DFT results

| formula | space group | system | method | V/N [Å3/atom] | measured |
|---|---|---|---|---|---|
| Li6CdZn | R-3m | -3.6% biaxial strain in the (0001) plane | MACE-MPA-0 (machine-learned potential) | 16.6 | - |
| SrSiO3 | Pm-3m | - | DFT-r2SCAN | 9.8 | SrSiO3 (C2/c): volume = 14.87 Å³/atom (293 K, diffraction) |
| wurtzite boron nitride | - | - | PET-OMat-S (machine-learned potential) | 6.0 | BN (F-43m): volume = 5.91 Å³/atom (diffraction) |
| rock-salt strontium sulphide | Fm-3m | - | DFT-PBE | 28.1 | volume = 27.26 Å³/atom (diffraction) |